Compound, Symmetry, Case, Theory, Remark, Result, observed
ordered BaZr0.25Ti0.75O3, R-3m, electrons in the conduction band, r2SCAN + spin-orbit coupling, -, (PF/τ)_max (900 K) 27 ×10¹⁰ W/(m K² s), -
MgRuAl4, Pmma, -, DFT-r2SCAN, -, average atomic basin volume of magnesium from Bader analysis 6.4 Å³; average atomic basin volume of ruthenium from Bader analysis 34.2 Å³; average atomic basin volume of aluminum from Bader analysis 14.3 Å³, -
"orthorhombic CaSnO3(010) covered by cubic MgAl2O4(100), coincidence cell 2", -, -, r2SCAN+rVV10, -, shortest distance across the interface 1.82 angstrom, -
TiAu2Al, P6_3/mmc, -, vdW-DF2, -, cell volume per atom 19.1 Å^3/atom, -
Ti6CoBi2, P-62m, -, r2SCAN + spin-orbit coupling, -, m_orb(Co) for M ∥ b 0.019 μ_B, -
Ti3Au2In, P4/mmm, -, DFT-r2SCAN, -, cell volume per atom 17.7 Å^3/atom, -
orthorhombic LaScO3, -, "Cd atom occupying a Sc lattice site, 1 of 8 replaced", DFT-HSE06, doubtful: the cell isn't fully relaxed, substitutional energy 9.18 eV, -
ZrNbGeS6, P3m1, -, r2SCAN+rVV10, -, E_f -1.14 eV per atom, -
BaSrCeZrO6, P-1, -, DFT-r2SCAN, -, NN Zr–O separation 2.10 angstrom; NN Ce–O separation 2.23 angstrom; NN Sr–O separation 2.55 angstrom; NN Ba–O separation 2.69 angstrom, -
CoCr(BO3)2, P2/c, -, Boltzmann equation in r2SCAN+U, without scattering by spins, "ratio of maximum to minimum directional lattice thermal conductivity at room temperature from the Boltzmann transport equation with r2SCAN+U 1.23; lowest directional κL at room temperature (r2SCAN+U, phonon BTE) 33.50 W/(m K); r2SCAN+U direction-averaged lattice thermal conductivity κL at room temperature 38.2 W/(m K)", -
LiGeBO4, I-4, missing O atom, r2SCAN with HSE06 band edges, further charges may be stable, unpaired electron count at charge +2 0.00; unpaired electron count at charge +1 1; unpaired electron count at charge 0 0.00, -
BeGeAsP, Cc, -, DFT-r2SCAN, -, Fröhlich polaron coupling constant for holes 0.107; hole-polaron binding energy Eb 4.6 meV; effective LO phonon energy ħω_LO 43 meV, -
AuI, Cmcm, -, rev-vdW-DF2, -, cell volume per atom 33.7 Å^3/atom, AuI (P42/ncm): volume 32.48 Å³/atom (diffraction)
trigonal Si3N4(10-10) covered by cubic SrN2O6(110), -, -, r2SCAN+rVV10, -, ideal work of separation 1.20 J/m2; shortest distance across the interface 1.70 angstrom; interface dipole (ID) 0.40 eV, -
scheelite-type CaSeO4, -, -, Boltzmann equation in the hybrid HSE06, -, "κC/(κP + κC) at room temperature (phonon BTE, HSE06) 9.26 %; max-to-min anisotropy ratio of the phonon thermal conductivity at room temperature from HSE06 BTE calculations 1.46; LTC in the most thermally resistive direction at room temperature from the phonon Boltzmann equation at the HSE06 level 2.50 W/(m K); mode-averaged relative phonon linewidth ⟨Γ/ω⟩ (HSE06 + BTE, 300 K) 1.91 %; directionally averaged HSE06 κL at room temperature 3.26 W/(m K)", -
ordered Cs0.5Na0.5MgP, P4mm, -, DFT-HSE06, -, theoretical band-gap energy 1.82 eV, -
Ti3GaN2, P6_3/mmc, under an applied pressure of 7.5 GPa, DFT-HSE06, -, theoretical band-gap energy 0.00 eV, -
LiF2, P-1, -, DFT-PBEsol, without LO-TO splitting, highest phonon wavenumber at q = 0 (without LO–TO splitting) 743 cm⁻¹, -
ScCuSi, P-62m, electrons in the conduction band, HSE06 + spin-orbit coupling, -, (PF/τ)_max (300 K) 0.89 ×10¹⁰ W/(m K² s); (PF/τ)_max (600 K) 2.6 ×10¹⁰ W/(m K² s); (PF/τ)_max (900 K) 2.4 ×10¹⁰ W/(m K² s), -
NICl, P-1, -, DD-RSH-CAM, -, theoretical band-gap energy 3.58 eV, -
Ni3In2Se2, R-3m, (0001)-oriented surface, RPBE, "on (0001), next to Ni", "RPBE energy of the H2 dissociation transition state relative to the gas-phase molecule and clean surface 0.74 eV; E_ads(dissociated H2, adjacent fragments, RPBE) 0.30 eV", -
SrZn, Pnma, -, DFT-r2SCAN, the magnetic order is undecided, magnitude of the spin polarisation of the Fermi-level density of states 3 %, -
Pb2Zn2S3Te, R3m, -, DFT-r2SCAN, -, E_f -0.59 eV per atom, -
cubic Ho2O3(110) covered by cubic CuCl(110), -, -, r2SCAN+rVV10, -, ideal work of separation 1.18 J/m2; shortest distance across the interface 1.86 angstrom; interface dipole (ID) 2.68 eV, -